Calculated properties

At the r2SCAN+rVV10 level, Ag₃AsSe₄ [No. 31] shows a cell volume per atom of 24.6 Å3/atom. At the r2SCAN+rVV10 level, BaAu2SnBi [I-4m2] shows a cell volume per atom of 27.3 Å3/atom. According to DFT-r2SCAN, FrPuO₄ [No. 123] has a cell volume per atom of 19.0 Å3/atom. According to DFT-r2SCAN, Cs₃MnH₅ [No. 140] has a cell volume per atom of 24.2 Å3/atom. According to r2SCAN+rVV10, V₂ReS₆ [No. 8] (-1.5% uniaxial strain along [010]) has a cell volume per atom of 16.9 Å3/atom. At the DFT-r2SCAN level, Mg₂ZrMnN₄ [No. 10] shows a cell volume per atom of 10.3 Å3/atom. According to r2SCAN+U, Sr3MnTi2O9 [P-3m1] has a cell volume per atom of 11.6 Å3/atom. According to SG4, KAlS₂ [No. 40] has a cell volume per atom of 29.6 Å3/atom. According to DFT-r2SCAN, silicon monoselenide [No. 62] has a cell volume per atom of 23.1 Å3/atom. At the DFT-PBEsol level, CsNpCuS₃ [No. 63] (+1% uniaxial strain along [010]) shows a cell volume per atom of 25.1 Å3/atom. As measured, unstrained CsNpCuS3 (Cmcm) has a volume of 25.55 Å³/atom (100 K, diffraction). According to r2SCAN+D3(BJ), NbW3S3Se5 [P3m1] has a cell volume per atom of 19.8 Å3/atom. At the DFT-PBEsol level, MgTbNi [No. 63] shows a cell volume per atom of 20.3 Å3/atom.